Calculated properties

Q: What does PET-OMat-S (machine-learned potential) give for Y2AlSn2 [Immm]?
A: The volume is 25.6 Å³/atom.

Q: What does r2SCAN+rVV10 give for ZnS [#156]?
A: The volume is 19.3 Å³/atom.
In experiments on ZnS (16-layer polytype, P63mc), the volume is 19.78 Å³/atom (diffraction).

Task: estimate the r2SCAN+rVV10 result for C<sub>11</sub>H<sub>15</sub>N<sub>5</sub>O<sub>3</sub>S [#4].
Answer: volume 8.8 Å³/atom

Task: estimate the r2SCAN+D3(BJ) result for YK<sub>2</sub>O<sub>6</sub>I [#225].
Answer: volume 13.8 Å³/atom